Calculated properties

LaLu3O6 (space group R3, rhombohedral) by vdW-DF-C09 (remark: doubtful: it includes the strain energy of another functional's geometry) => formation energy per atom -3.76 eV atom⁻¹
Mg2HgSe3 (space group Cc, monoclinic) by HSE06 hybrid DFT => theoretical band gap 2.20 eV
HgZnS2 (space group Pmn21) by HSE06+SOC => undoped Seebeck coefficient at 900 K in the density-of-states scattering model -811 μV K⁻¹
TiRu4Al3 (space group I4/mmm), neutral Al vacancy (site 1 of 2), 32-atom cell, from the pure elements by PET-MAD-S 1.6 (machine-learned potential) => formation energy E_f 5.02 eV
rhombohedral BaCeO3 (space group R-3c) by r²SCAN+rVV10 => volume 17.0 Å³/atom [measured: volume 17.32 Å³/atom (diffraction)]
LaYMo2N6 (space group Pbcn, orthorhombic) by r2SCAN meta-GGA => formation energy per atom -1.13 eV atom⁻¹
In6Te3Se2S (space group P1, triclinic) by r²SCAN+D3(BJ) => average nearest-neighbor distance around S (CN = 3) 2.584 Å
PtTeF2 (space group P21/m) by r²SCAN+rVV10 => volume 17.1 Å³/atom
Y4C7 (space group P21/c), electrons by r²SCAN+SOC (remark: The undoped crystal's own electrons and holes change the coefficient by 10 μV/K or more up to 10¹⁹ per cm³ at 900 K, and the second set's often at heavier doping and lower temperature too. Those values hang on the gap, and on giving electrons and holes the same relaxation time. r2SCAN usually makes a gap too narrow. HSE06 gives these bands a gap of 1.19 eV) => maximum PF/τ at 300 K 14 ×10¹⁰ W/(m K² s), maximum PF/τ at 600 K 28 ×10¹⁰ W/(m K² s), maximum PF/τ at 900 K 37 ×10¹⁰ W/(m K² s)
Zr6NiGa2 (space group P-62m) by r2SCAN meta-GGA => percentage change in lattice constant a for a volume change of 1% 0.32, percentage change in lattice constant c for a volume change of 1% 0.36
CdMnBr4 (space group R-3m, rhombohedral) by r²SCAN+U+rVV10 => modulus of elasticity in shear 10.9 GPa, E 28.0 GPa, ν 0.28, density ρ 4.84 g/cm3, incompressibility K 19.5 GPa, universal anisotropy index A^U 2.1
Rb2PaU3O12 (space group R-3m, rhombohedral) by r2SCAN meta-GGA => current spin polarization 100 %
I23 Bi12SiO20(110) on F-43m NdPdBi(110) by r²SCAN+rVV10 => work of separation W_sep 1.65 J/m2, smallest cross-interface atomic separation 2.25 Å, interface dipole potential -0.257 eV
Pm-3m PrMg(110)/I4/mmm TaNi2(110) by r²SCAN+rVV10 => work of separation W_sep 2.85 J/m2, smallest cross-interface atomic separation 2.55 Å, Φ(PrMg) − Φ(TaNi2) -1.38 eV
AgNi(SO4)2 (space group C2/m, monoclinic) by r²SCAN+U => E_hull 7 meV per atom, density ρ 4.12 g/cm3
V2Pd (space group P4/nmm, tetragonal) by HSE12+SOC => theoretical band gap 0.00 eV
Pt2RhSi (space group Fmmm) by r2SCAN meta-GGA => volume 14.2 Å³/atom
film of Mo(110) on Sn-terminated Zr2SnC(0001) (211 MAX type) by r²SCAN+rVV10 => work of separation W_sep 3.58 J/m2, min(W_sep, 2γ_metal) 3.58 J/m2, equilibrium contact angle 86 °, metal–substrate distance 2.34 Å
MgH4C4O6 (space group C2/c, monoclinic) by r2SCAN meta-GGA => hole polaron coupling constant (Froehlich alpha) 6.72, average LO phonon energy 68 meV
In2Al2N3As (space group Cmm2) by r2SCAN meta-GGA => volume 15.4 Å³/atom
Ni7Pt3 (space group Pmm2, orthorhombic) by r2SCAN meta-GGA => elastic stiffness constant C11 368 GPa, elastic stiffness constant C12 172 GPa, elastic stiffness constant C13 152 GPa, elastic stiffness constant C22 258 GPa, elastic stiffness constant C23 205 GPa, elastic stiffness constant C33 324 GPa
ordered Ba0.5Ca1.5Zn (space group P4mm, tetragonal) by r2SCAN meta-GGA => Ca–Zn nearest-neighbor distance 3.12 Å, Ba–Zn nearest-neighbor distance 3.46 Å
Au5GaSn (space group P4/mmm, tetragonal) by r2SCAN meta-GGA => plasma frequency 7.01 eV, RMS Fermi velocity 10.3 ×10⁵ m/s, ρ_0λ product 10.7 ×10⁻¹⁶ Ω m², minimum plasma frequency 6.81 eV, ħω_p (max) 7.12 eV, product of resistivity and electron mean free path along the most favourable axis 10.5 ×10⁻¹⁶ Ω m²
Sc6AsS4 (space group Cmcm, orthorhombic) by GGA-PBEsol => volume 17.9 Å³/atom